Computed values

r2SCAN run on anticotunnite Li2S finished: average Li vibrational frequency ωav = 319 1/cm, average S vibrational frequency ωav = 205 1/cm
r2SCAN run on CaGaAs (Cmcm) finished: elastic constant C11 = 127 GPa, elastic constant C12 = 20.1 GPa, elastic constant C13 = 25.4 GPa, elastic constant C22 = 116 GPa, elastic constant C23 = 28.7 GPa, elastic constant C33 = 125 GPa
PBEsol run on BaLuCuS2Se (Cmcm, no. 63), constrained to the BaLaCuS2Se lattice finished: harmonic mean of the directional hole effective masses = 0.592 mₑ
N12 run on HgSe (Pmmn, no. 59) finished: average volume per atom = 32 Å³/atom; vs measured: HgSe (F-43m): volume = 28.07 Å³/atom (diffraction)
r2SCAN+U run on MgNiMnO(PO4)2 (Pnma, no. 62) finished: μ0M = 0.077 T
r2SCAN run on WCu2Al8 (C2/m, no. 12) finished: mean density of states in a window of roughly ±0.4 eV centred on EF = 0.301 states/eV per atom
r2SCAN run on LaSc4In5 (P4/mmm, no. 123) finished: In 5s electron count per atom (filled states) = 1.2, centre of gravity of the occupied In 5s states with respect to the Fermi energy = -5.94 eV, In 5p electron count per atom (filled states) = 2.3, centre of gravity of the occupied In 5p states with respect to the Fermi energy = -2.49 eV
r2SCAN run on La2ScRhO6 (P21/c, no. 14) finished: average La vibrational frequency ωav = 126 1/cm, average Sc vibrational frequency ωav = 306 1/cm, average Rh vibrational frequency ωav = 249 1/cm, average O vibrational frequency ωav = 398 1/cm
vdW-DF-cx run on SrCu2Zn (R-3m) finished: lowest optical-branch frequency at the BZ center (negative for an imaginary mode) = 86.09 1/cm
r2SCAN with HSE06 band edges run on m-ZrO2, Ni incorporated on the Zr sublattice, under the most favorable growth conditions for the defect finished: formation energy with the Fermi level at midgap = 1.10 eV
r2SCAN+rVV10 run on C16H14N4O4 (P21/c) finished: C 2p electron count per atom (filled states) = 2.6, centre of gravity of the occupied C 2p states with respect to the top of the valence band = -4.51 eV, H 1s electron count per atom (filled states) = 0.6, centre of gravity of the occupied H 1s states with respect to the top of the valence band = -5.36 eV, O 2p electron count per atom (filled states) = 4.7, centre of gravity of the occupied O 2p states with respect to the top of the valence band = -2.88 eV
r2SCAN run on La2Cu3AuAs4 (C222, no. 21), P incorporated on the As sublattice (site 3 of 3), sublattice concentration 1/12 finished: substitution energy E_sub = -0.1 eV
HSE06 run on Sc3Pd2In3 (P-62m) finished: calculated band-gap energy = 0.0 eV
r2SCAN run on Ca7CoN6 (Pbcn, no. 60) finished: electron effective mass along b = 2.8 mₑ, electron effective mass along the c axis = 4.7 mₑ
r2SCAN+rVV10 run on Rb2CeSc2Se6 (C2/m) finished: elastic constant C46 = 6.7 GPa
r2SCAN+rVV10 run on I-42m Cu2HgGeS4(001) on Amm2 BaTiO3(100) finished: work per unit area to separate the interface into two free surfaces = 0.883 J/m2, shortest film–substrate distance = 1.92 Å, interface dipole barrier = -0.329 eV
r2SCAN run on Ag2AuSbS4 (Pmn21) finished: effective electron mass in the a direction = 0.17 mₑ, electron effective mass along b = 0.45 mₑ, electron effective mass along the c axis = 0.70 mₑ
r2SCAN+rVV10 run on Li2BeSiTe4 (I-4), at 300 K finished: κph = 6.0 W/m-K, κ_lat without phonon-isotope scattering = 6.2 W/m-K, lattice contribution to the thermal conductivity with 100 nm grains = 3.2 W/m-K, phonon thermal diffusivity = 4.4 mm²/s, constant-volume volumetric heat capacity ρc_v = 1.36 MJ/(m³ K), heat-capacity-weighted phonon–phonon linewidth in per cent of frequency = 1.6
r2SCAN+U, with HSE06's ε∞ run on Na3CaFe2(PO4)3 (C2/m, no. 12) finished: max. Gamma-point phonon frequency (incl. LO/TO splitting) = 1178 1/cm, reciprocal effective permittivity for polarons (1/ε∞ − 1/ε0) = 0.290
EAM (force field) run on Pd2NiAu (10-10) surface (R-3m, no. 166), film 7.9 angstroms in thickness finished: surface energy γ = 1.5 J/m2
PET-OMAD-S (machine-learned potential) run on NbPt5Pd2 (I4/mmm, no. 139) finished: shear modulus (VRH average) = 81.26 GPa, E_VRH = 218.7 GPa, second-order elastic constant C11 = 316.3 GPa, second-order elastic constant C12 = 195.5 GPa, second-order elastic constant C13 = 197.0 GPa, second-order elastic constant C33 = 309.5 GPa
r2SCAN run on TlPd5As (P4/mmm, no. 123), constrained to the CdPd5As lattice finished: lowest optical-branch frequency at the BZ center (negative for an imaginary mode) = 82.42 1/cm
r2SCAN+rVV10 run on PtTiTe3 (R3m, no. 160) finished: E_f = -0.5 eV per atom
r2SCAN run on MgCo2In5 (P42/m) finished: elastic constant C16 = 4.4 GPa